Calculated properties

* rock-salt TiC, (001) in-plane biaxial strain of +0.8%: PET-OMat-S (machine-learned potential) average volume per atom 10.3 Å^3/atom [lab value: unstrained TiC (Fm-3m): volume = 10.13 Å³/atom (diffraction)]
* CsSbOF4 (space group Imma): r2SCAN average volume per atom 19.2 Å^3/atom
* Ba2RuH6 (space group Fm-3m): r²SCAN+rVV10 average volume per atom 14.1 Å^3/atom
* Pb2MgIrO6 (space group C2/m): r2SCAN calculated density 9.68 g/cm³, formation energy with respect to competing phases 45 meV/atom, cohesive energy of the solid 4.59 eV/atom, DOS at the Fermi level 0.06 per eV per atom